DFT results

r2SCAN+D3(BJ) run on TiRuSi (Pnma), -1% axial strain in the [010] direction finished: V/N = 14.2 Å^3/atom; vs measured: unstrained TiRuSi (Ima2): volume 14.16 Å³/atom (diffraction)
r2SCAN+rVV10 run on BaSrMgBi2 (Cmc21) finished: conduction-band density-of-states effective mass = 0.39 m_e, N_C (300 K) = 6.2e+18 per cm³, energy of the next conduction band above the lowest one = 0.87 eV, effective mass of holes = 0.33 m_e, hole DOS mass m_dh = 0.48 m_e, N_v at 300 K = 8.4e+18 per cm³